Computed values

| formula | symmetry | case | functional | remark | result | measured |
|---|---|---|---|---|---|---|
| C5H9NO5Rh | P-1 | - | r2SCAN+rVV10 shifted to the HSE06 gap | - | principal refractive index at 589 nm (33° from b) 1.62; 589 nm refractive index along an indicatrix axis inclined at 32° to a 1.67; index of refraction at 589 nm for light polarized 44° from the c-axis 1.93 | - |
| KCuAu2S2 | C2/m | - | r2SCAN+rVV10 | - | volume per atom 24.1 Å³/atom | - |
| Ba2MgPt2 | Immm | - | DFT-r2SCAN | - | free-carrier plasma energy without interband screening 4.03 eV; minimum unscreened ħω_p over polarizations 3.23 eV; lowest plasmon frequency 8.06 eV; localized surface plasmon resonance quality factor −ε1/ε2 at 633 nm 0.30; solar-weighted absorptance of an optically thick sample 49 %; visible transmittance T_vis at a film thickness of 10 nm 45 % | - |
| calcium peroxide | Pna21 | - | DFT-r2SCAN | The zero-point shift is larger than 1.5 eV, far beyond any that we have tested, so it's doubtful | fixed-lattice el-ph contribution to dE_g/dT at 300 K -1.67 meV/K; explicit (electron-phonon) part of the zero-point shift of Eg -1580 meV; electron-phonon renormalization of the band gap at 300 K (fixed lattice) -1804 meV | - |
| Ta3Al2C | P4132 | (111) surface | DFT-r2SCAN | - | specific surface energy 2.61 J m⁻² | - |
| CaFeSnF6 | P42nm | - | DFT-HSE06 | - | calculated energy gap 4.02 eV | - |
| Bi3InSn2Se8 | C2/m | negative charge carriers (e⁻) | r2SCAN with spin–orbit coupling | The undoped crystal's own electrons and holes change the coefficient by 10 μV/K or more up to 10¹⁹ per cm³ at 300 K, up to 10¹⁹ at 600 K and up to 10²⁰ at 900 K, and the second set's often at heavier doping and lower temperature too. Those values hang on the gap, and on giving electrons and holes the same relaxation time. r2SCAN usually makes a gap too narrow. HSE06 gives these bands a gap of 0.08 eV | peak thermoelectric power factor per relaxation time at 300 K for a thermopower magnitude of 100 μV/K or more 2.6 ×10¹⁰ W/(m K² s) | - |
| TaRuIrAl | Pmmm | - | PBEsol+SOC | - | density of states within about 0.2 eV of the Fermi energy 0.495 states/eV per atom | - |
| Li5Pd | P-62m | - | DFT-HSE06 | - | volume per atom 16.2 Å³/atom | - |
| Hf2TaNi | P4/mmm | - | DFT-r2SCAN | - | calculated energy gap 0.00 eV | - |
| NiIr2Pt | I-4m2 | - | DFT-r2SCAN | - | maximum ρλ over the transport axes 15.8 ×10⁻¹⁶ Ω m²; degree of spin polarization of the current -13 % | - |
| Nb2MoSn | P42/mmc | - | PBEsol with spin–orbit coupling | - | resistivity temperature coefficient α at 300 K 0.37 % per K; resistivity ρ at T = 77 K 13 uOhm cm; 300 K resistivity of a 8 nm line along the most conductive of the three axes 120 uOhm cm; current-weighted MFP at 300 K 3.6 nm; τ_Drude (300 K) 10 fs; κe (Wiedemann–Franz, 300 K) 7.7 W/(m K) | - |
| BiMnSbO6 | P-31c | - | r2SCAN+U | - | B/G ratio 2.11; speed of sound (longitudinal) 6.00 km s⁻¹; transverse sound velocity 3.23 km s⁻¹; Debye velocity 3.61 km s⁻¹; characteristic Debye temperature Θ 461 K; lower limit of lattice thermal conductivity 1.3 W/(m K) | - |
| AlBNSb | P3m1 | - | DFT-r2SCAN | - | volume per atom 15.0 Å³/atom | - |
| LaPdSn | P-62m | - | DFT-r2SCAN | - | interband ε2 averaged over 800–2500 nm 29 | - |
| Co3Pt5 | Cmmm | - | DFT-r2SCAN | - | average second-order on-site IFC of Co atoms 113 N/m; average second-order on-site IFC of Pt atoms 202 N/m | - |
| silver titanate | C2/c | (110) facet, top layer Ag, then O and TiO, from the bulk band edges | DFT-HSE06 | - | E_vac − E_VBM 6.29 eV | - |
| AuCu | Pm-3m | -1.2% (001) biaxial strain | EAM (force field) | - | volume per atom 14.5 Å³/atom | unstrained AuCu (P4/mmm): volume = 14.39 Å³/atom (diffraction) |
| La2FeRuAs2O2 | P-4m2 | - | DFT-r2SCAN | - | modulus of elasticity in shear 45.9 GPa; elastic modulus (E) 119 GPa; Poisson ratio 0.29; density ρ 7.06 g cm⁻³; bulk modulus of elasticity 93.2 GPa; elastic anisotropy index Aᵁ 0.33 | - |
| barium cobalt niobate | P-3m1 | for T = 300 K | r2SCAN+U | - | ω at 50% κph accumulation (100 nm grains) 90 cm^-1; ω at 90% κph accumulation (100 nm grains) 314 cm^-1 | - |
| CaSbS2F | P4/nmm | - | r2SCAN+rVV10 | - | volume per atom 20.2 Å³/atom | - |
| C15H13Cl3EuN3O | P-1 | - | r2SCAN+rVV10 | - | hole effective density of states (Nv) at 300 K 1.6e+20 cm⁻³; ΔE to next VB (same spin) 0.08 eV; energy distance to the opposite-spin VBM 0.00 eV | - |
| LiCdCl3 | Pm-3m | - | DFT (LDA) | - | electron effective mass 0.24 m₀ | - |
| CaCo2SiGa | I4mm | - | HISS | - | lowest Γ-point phonon frequency excluding acoustic modes (imaginary reported as negative) 185.4 cm^-1 | - |